First-principles data

When IrRh2In4 (R-3m) is calculated with PBEsol, the bulk modulus B0 is 147 GPa.
We ran r2SCAN on Fe15Pd (Pm-3m) and found that its optical dielectric constant (real part, 633 nm) is -2.3 and its imaginary dielectric function ε2(633 nm) is 18.
We ran r2SCAN on BaLa3Ag4 (P4/mmm) and found that its nearest-neighbour La–Ag distance is 3.26 angstrom and its nearest-neighbour Ba–Ag distance is 3.45 angstrom.
When SrMg2PtAu (I4mm) is calculated with r2SCAN, the nearest-neighbour Mg–Pt distance is 2.67 angstrom, the nearest-neighbour Pt–Au distance is 2.74 angstrom and the nearest-neighbour Sr–Pt distance is 3.33 angstrom.
We ran HSE06 + spin-orbit coupling on a Zn0.6875Cd0.3125S0.125Se0.875/Zn0.5625Mg0.4375Se heterostructure grown on GaAs(001) and found that its conduction band discontinuity ΔEc (positive if higher in Zn0.5625Mg0.4375Se) is 0.462 eV, its valence band discontinuity ΔEv (positive if higher in Zn0.6875Cd0.3125S0.125Se0.875) is 0.344 eV, its calculated band gap of Zn0.6875Cd0.3125S0.125Se0.875 is 1.963 eV and its calculated band gap of Zn0.5625Mg0.4375Se is 2.770 eV.
When AgMg2GeTe4 (I-42m) is calculated with r²SCAN+rVV10, the reflectivity at 450 nm is 22 %, the reflectivity at 550 nm is 23 %, the reflectivity at 633 nm is 27 % and the reflectivity at 650 nm is 26 %.
We ran r2SCAN on GdIr2Ga2 (I4/mmm) (+1% [001] uniaxial strain) and found that its cell volume per atom is 17.9 Å3/atom.
When C10H14CdN8O2 (P-1) is calculated with r²SCAN+rVV10, the effective electron mass along a direction 24° from [010] is 2.5 m₀, the effective mass of conduction electrons along a direction inclined 18° to the reciprocal lattice vector a* is 3.5 m₀ and the electron mass 19° off the [011] direction is 6.2 m₀.
We ran HSE06 on Bi2MgTe4 (R-3m) and found that its high-frequency dielectric constant is 15.6, its refractive index n is 3.95, its linear birefringence is 0.536, its sub-bandgap reflectance is 0.355 and its electronic polarizability αe is 45.2 Å³ per formula unit.
When an interstitial hydrogen atom in AgGa2AsSe2 (I-4m2) is calculated with r²SCAN+rVV10 with HSE06 band edges (remark: further charges may be stable), the (+/-) thermodynamic transition level above the valence band edge is 0.88 eV and the (+/-) thermodynamic transition level below the conduction band edge is 0.03 eV.
When C2/m TaAs2 (100) grown on Pm-3m SrTiO3 (110) is calculated with r²SCAN+rVV10 (remark: this method failed a lab check: work of separation), the work of separation is 1.19 J/m^2.
We ran r²SCAN+rVV10 shifted to the HSE06 gap on RbMg4BiSb2 (P4/mmm) and found that its calculated onset energy in excess of the band gap Eg is 0.87 eV, its energy at which direct absorption first reaches 10 per micrometre is 2.53 eV, its direct contribution to the absorption coefficient at 589 nm is 2.8 per μm and its theoretical maximum power conversion efficiency of a 0.5 μm thick solar cell from direct absorption is 12.1 %.
When PdIn8Sn2 (C2/m) is calculated with r2SCAN, the calculated density is 7.34 g/cm³.
We ran r2SCAN on Ti5Mn3Co2 (R-3m) and found that its calculated density is 6.74 g/cm³, its energy relative to competing phases is 23 meV/atom, its cohesive energy per atom is 4.49 eV per atom and its N(EF) is 0.29 per eV per atom.
We ran r²SCAN + spin-orbit coupling on Co3Ni2 (R-3m) and found that its orbital contribution to the Ni magnetic moment with spins oriented along the c axis is 0.048 μ_B and its m_orb(Ni) for M ∥ a is 0.045 μ_B.
We ran r²SCAN+rVV10 on Rb2AgBrCl3 (Amm2) and found that its electron effective mass along b is 4.0 m₀ and its electron mass parallel to the c-axis is 7.5 m₀.
When ZrVB4 (P6/mmm) is calculated with r2SCAN, the cell volume per atom is 9.0 Å3/atom.
We ran r²SCAN+rVV10 with HSE06 band edges on the Pt (100)/1L MoSe2 contact (remark: this method failed a lab check: a barrier's change between two contacts, against spectra) and found that its ΦBn is 0.981 eV and its ΦBp is 0.824 eV.
When holes in ZnIr2S4 (Fd-3m) is calculated with HSE06 + spin-orbit coupling, the Seebeck coefficient α for a doping density of 1e+18/cm³ at 900 K is 827 μV K⁻¹, the Seebeck coefficient α for a doping density of 1e+19/cm³ at 900 K is 628 μV K⁻¹, the Seebeck coefficient α for a doping density of 1e+20/cm³ at 900 K is 430 μV K⁻¹ and the Seebeck coefficient α for a doping density of 1e+21/cm³ at 900 K is 229 μV K⁻¹.
We ran r2SCAN on Ba4Sc2Hf2O11 (P4/mmm) and found that its bulk modulus B0 is 138 GPa.
When BiMnS2Br (C2/m) is calculated with r2SCAN, the F_vib including zero-point energy at 50 K is 27 meV/atom, the F_vib including zero-point energy at 100 K is 21 meV/atom, the F_vib including zero-point energy at 200 K is -3 meV/atom, the F_vib including zero-point energy at 298 K is -37 meV/atom, the F_vib including zero-point energy at 600 K is -187 meV/atom and the F_vib including zero-point energy at 1000 K is -444 meV/atom.
We ran r2SCAN on Pd2AgAu3In3 (P-62m) and found that its principal component of the electric field gradient at the palladium site is 1.97 ×10²¹ V/m², its η of the EFG at Pd is 0.00, its absolute value of eQV_zz/h at the palladium nucleus is 31.4 MHz, its frequency of the uppermost Pd NQR line is 9.41 MHz and its η of the EFG at Ag is 0.00.
Experimentally, LuFe2 (Fd-3m) has a saturation moment per atom of 0.95 μB (lower end of the range 2.85-3.00 quoted from two earlier measurements). When C15 LuFe2 (Fd-3m) is calculated with optB86b-vdW, the magnetic moment per atom is 0.96 μB per atom.
We ran r²SCAN+rVV10 on a-La0.46Si0.35Ti0.19O1.77 (remark: a learned potential made the glass; this method failed its lab check; its conductivities tend to be low) and found that its κAF at 600 K is 0.771 W/mK.
When Im-3m Ta (100) grown on Fm-3m PbS (100) is calculated with r²SCAN+rVV10 (remark: this method failed a lab check: work of separation), the work of separation is 2.62 J/m^2.
Experimentally, ZrO2 (fluorite, Fm-3m) has a zone-centre LO phonon of 680 cm⁻¹. We ran r2SCAN on ZrO2 (Pnma) and found that its highest polar longitudinal optical phonon frequency is 721 cm⁻¹.
When Pb2HIO6 (P1) is calculated with r2SCAN, the hole effective mass mh* at 16° to the [011] axis is 0.92 m₀, the hole effective mass mh* at 4° to the [01−1] axis is 2.4 m₀ and the hole effective mass at 16° from the normal to the bc plane is 4.3 m₀.
When Mg5Ni (P4/mmm) is calculated with optB88-vdW, the density of states N(E) averaged over approximately EF ± 0.2 eV is 0.445 states/eV per atom.
We ran r2SCAN on Lu3Co (Pnma) and found that its E_f is -0.10 eV per atom.
Experiment gives ZnTiO3 (R-3) a density of 5.12 g/cm³ (298 K). When ilmenite-type ZnTiO3 (R-3) is calculated with r2SCAN, the energy above the convex hull is 9 meV/atom, the cohesive energy per atom is 5.59 eV per atom and the calculated density is 5.20 g/cm³.
When Co3Sn2 (Pnma) is calculated with r²SCAN+DMFT at 600 K with a fixed double counting, paramagnetic, the DMFT gap in the paramagnetic phase is 0.0 eV and the long-lived local magnetic moment (DMFT) is 0.44 μ_B.
We ran r²SCAN+rVV10 shifted to the HSE06 gap on C15H13N3OS2 (P-1) and found that its energy at which direct absorption first reaches 1 per micrometre is 4.12 eV, its calculated onset energy in excess of the band gap Eg is 0.05 eV, its energy at which direct absorption first reaches 10 per micrometre is 4.28 eV, its direct contribution to the absorption coefficient at 589 nm is 0.00 per μm and its theoretical maximum power conversion efficiency of a 0.5 μm thick solar cell from direct absorption is 0.0 %.